DFT results

* Ni2TiSn (No. 225): PBE ρ 8.21 g/cm^3, energy relative to the most stable decomposition products 42 meV per atom, crystal binding energy relative to isolated atoms 4.92 eV/atom, total density of states (TDOS) at EF 0.65 per eV per atom; vs experimental value: density 8.35 g/cm³ (AlCu2Mn type, powder, X-ray density)
* MgZrOs2 (No. 225): r2SCAN+rVV10 planar-surface αs 37 %, −ε1/ε2 at 633 nm 0.42, reflectance at 633 nm 46 %, visible light transmittance of a film 10 nm thick 39 %, difference in reflectivity between polarization directions at a wavelength of 633 nm 0 points, mean interband contribution to Im ε between 800 and 2500 nm 38.1
* KMnZn3F9 (No. 188): PBE+U maximum site-projected spin moment 4.680 μ_B
* NaLi3I4 (No. 31): r2SCAN+rVV10 computed VBM–CBM gap 4.73 eV
* Ra2RuH6 (No. 186): r2SCAN+rVV10 formation energy -0.57 eV/atom
* RaPbHf2S6 (No. 146): r2SCAN, of the electrons alone, at long wavelengths linear birefringence 0.088, index of refraction 2.933
* CuHgSI (No. 33): r2SCAN hole density-of-states effective mass 1.863 m_e, separation ΔE between the top valence band and the next lower band at the hole band edge 0.07 eV
* Cs3Ag3BiAs (No. 160): r2SCAN+rVV10 modulus of rigidity (G) 7.5 GPa, Young's modulus E 19.9 GPa
* WRe (No. 221): r2SCAN formation energy 0.07 eV/atom
* Cu2ZrTeI4 (No. 79): r2SCAN+rVV10 ρ 5.75 g/cm^3, crystal binding energy relative to isolated atoms 3.33 eV/atom
* HfNbN2 (No. 187): r2SCAN softest optical mode frequency at q = 0 (negative if unstable) 135.2 cm-1, phonon-limited basal-plane resistivity at room temperature 48.74 uOhm cm, ρc (phonon-limited, 300 K) 22.17 uOhm cm, electron-phonon mass enhancement parameter λ 0.592, electron mean free path at room temperature 4.402 nm
* Lu2Cu2HgSe5 (No. 160): r2SCAN CBM effective mass 0.18 m_e
* beta-Cu2HgI4 (I-42m): HSE06 computed VBM–CBM gap 1.80 eV; vs experimental value: Cu2HgI4 (I-42m): band gap 1.96 eV (film, optical measurement)
* Th2Os2I (No. 187): PBE ρ 11.34 g/cm^3, energy relative to the most stable decomposition products 62 meV per atom, crystal binding energy relative to isolated atoms 6.60 eV/atom, total density of states (TDOS) at EF 0.95 per eV per atom
* GaAlBAs3 (No. 156), +1% (11-20) biaxial strain: PET-OMat-S (machine-learned potential) energy relative to the unstrained structure 2.080 meV per atom, mean in-plane normal stress in the tension-positive convention 1.628 GPa
* SrS4O13 (No. 1): HSE06 computed minimum direct band gap 7.39 eV
* LaIn3 (Pm-3m): MACE-MPA-0 (machine-learned potential) softest optical mode frequency at q = 0 (negative if unstable) 66.76 cm-1
* BaNi2S2 (No. 139), double counting: fixed, kelvin: 600: PBEsol+DMFT at 600 K with a fixed double counting magnetic-ion share of the DMFT DOS at the gap edge where that share is smaller (0 if gapless or if a wide band sets the gap) 0.0 %
* Ir3Si (No. 221): MACE-MPA-0 (machine-learned potential) (remark: without LO-TO splitting) highest-frequency Γ mode without LO–TO splitting 160 cm-1
* MnVF5 (No. 15): r2SCAN+U ρ 3.65 g/cm^3
* LiPd5P (No. 123): r2SCAN ρ 9.20 g/cm^3, energy relative to the most stable decomposition products 24 meV per atom, crystal binding energy relative to isolated atoms 4.09 eV/atom, total density of states (TDOS) at EF 0.33 per eV per atom
* YAl2Si2 (No. 164): PBEsol average volume per atom 19.6 A^3/atom; vs experimental value: volume 20.06 Å³/atom (diffraction)
* BaAlGe (No. 187): r2SCAN average volume per atom 28.5 A^3/atom
* Au2BrCl (No. 109): r2SCAN+rVV10 formation energy -0.20 eV/atom
* KCr5Te8 (C2/m): PBE ρ 5.76 g/cm^3, energy relative to the most stable decomposition products -2 meV per atom, crystal binding energy relative to isolated atoms 3.23 eV/atom, total density of states (TDOS) at EF 0.11 per eV per atom
* ScCo2Sb (Fm-3m): PBE largest atom-resolved magnetic moment 1.11 μ_B, saturation magnetic polarisation Js 0.39 T, absolute spin polarisation at the Fermi level 100 %, FM stabilisation energy against the most favourable competing order 81 meV per magnetic atom
* LiCo2O3 (C2/m): HSE06 magnetic moment per atom 0.00 μB/atom
* La3BS6 (No. 36): r2SCAN ε(0) 14.2
* Pb2ZnSe2Te (No. 139): LDA B0 57 GPa
* Ba2TeO5 (C2/c): r2SCAN magnetic moment per atom 0.00 μB/atom
* ZnTeO4 (No. 82): r2SCAN formation energy -1.04 eV/atom
* TaC2 (No. 191), lattice parameters set to TaB2 values: revPBE average DOS within approximately ±0.2 eV of the Fermi level 0.482 states/eV per atom, mean Fermi speed 7.924 10⁵ m/s, intraband plasma frequency ωp (isotropic average) 10.08 eV, intraband plasma energy for polarisation parallel to the basal plane 10.32 eV, Drude plasma frequency for light polarized along c 9.588 eV, bulk resistivity × MFP, directional mean 4.368 10⁻¹⁶ Ω m²